Ga2MgSSeTe2 (P1)
functional: DFT (PBEsol)
lowest zone-center optical phonon frequency (negative if imaginary): 58.81 1/cm
⟨ε_∞⟩: 7.820
polarization-averaged long-wavelength refractive index: 2.796

BaCu2O3 (Cmmm)
functional: HSE12
lowest zone-center optical phonon frequency (negative if imaginary): 112.2 1/cm

GeS4Sb2 (R-3m), (0001)-plane biaxial strain: -3%
functional: DFT (LDA)
lowest zone-center optical phonon frequency (negative if imaginary): 49.11 1/cm

C4GeSi3Zr2 (I-4m2)
functional: DFT (r2SCAN)
lowest zone-center optical phonon frequency (negative if imaginary): 66.56 1/cm

F6He2SrTi (Fm-3m), in the unit cell of CaHe2TiF6
functional: DFT (PBEsol)
lowest zone-center optical phonon frequency (negative if imaginary): -98.70 1/cm
⟨ε_∞⟩: 2.205
polarization-averaged long-wavelength refractive index: 1.485
optical anisotropy Δn (n_e − n_o): 0.000

In2Al3N4Sb (Cm)
functional: DFT (PBEsol)
lowest zone-center optical phonon frequency (negative if imaginary): 49.17 1/cm

sodium zinc arsenate (I-4)
functional: r2SCAN+D4
lowest zone-center optical phonon frequency (negative if imaginary): 110.8 1/cm
⟨ε_∞⟩: 2.791
polarization-averaged long-wavelength refractive index: 1.671
optical anisotropy Δn (n_e − n_o): 0.009

GaNaSb (C2/m)
functional: PET-OMat-S (machine-learned potential)
lowest zone-center optical phonon frequency (negative if imaginary): 53.28 1/cm

BeCd3S4 (I-42m)
functional: DFT (PBEsol)
lowest zone-center optical phonon frequency (negative if imaginary): 61.16 1/cm
⟨ε_∞⟩: 6.160
polarization-averaged long-wavelength refractive index: 2.482
optical anisotropy Δn (n_e − n_o): -0.024

ReTa2 (I4/mmm)
functional: SevenNet-0 (machine-learned potential)
lowest zone-center optical phonon frequency (negative if imaginary): 86.79 1/cm

FeMnNb (Imma)
functional: DFT (r2SCAN)
lowest zone-center optical phonon frequency (negative if imaginary): 69.32 1/cm

MgO4Sn3 (Pmm2)
functional: rVV10
lowest zone-center optical phonon frequency (negative if imaginary): 72.96 1/cm

BNiScZn2 (P4/mmm)
functional: hybrid DFT (HSE06)
lowest zone-center optical phonon frequency (negative if imaginary): -133.6 1/cm

ReS3TaTe (P3m1)
functional: rev-vdW-DF2
lowest zone-center optical phonon frequency (negative if imaginary): 20.60 1/cm

O6PbRuTe (P312)
functional: MACE-MPA-0 (machine-learned potential)
lowest zone-center optical phonon frequency (negative if imaginary): 67.72 1/cm

Al5P3AsSb (R3m), on the lattice of Ga5P3AsSb
functional: DFT (PBEsol)
lowest zone-center optical phonon frequency (negative if imaginary): 43.69 1/cm

SrCd2O3 (Immm)
functional: DFT (PBEsol)
lowest zone-center optical phonon frequency (negative if imaginary): -130.5 1/cm

N3Ti4 (Cmmm), uniaxial strain ε = -0.75% along [010]
functional: DFT (r2SCAN)
lowest zone-center optical phonon frequency (negative if imaginary): 218.2 1/cm

Au2InSn (Fm-3m)
functional: PET-OMat-S (machine-learned potential)
lowest zone-center optical phonon frequency (negative if imaginary): 48.78 1/cm

Ruddlesden-Popper distrontium titanate, +2.4% shear deformation between [110] and [001]
functional: DFT (r2SCAN)
lowest zone-center optical phonon frequency (negative if imaginary): 117.3 1/cm
⟨ε_∞⟩: 4.550
polarization-averaged long-wavelength refractive index: 2.133
measured: unstrained Sr2TiO4 (I4/mmm): electronic permittivity = 4.5 (powder, infrared reflectivity fit)

ordered In0.5Al0.5Sb (R3m), (0001)-plane biaxial strain: +1%
functional: DFT (PBEsol)
lowest zone-center optical phonon frequency (negative if imaginary): 39.56 1/cm

In4P3Bi (Amm2)
functional: DFT (PBEsol)
lowest zone-center optical phonon frequency (negative if imaginary): 15.33 1/cm

Heusler Co2GaHf
functional: hybrid DFT (HSE06)
remark: doubtful
lowest zone-center optical phonon frequency (negative if imaginary): 165.5 1/cm

PbMgSe2 (R3m)
functional: rVV10
lowest zone-center optical phonon frequency (negative if imaginary): 33.76 1/cm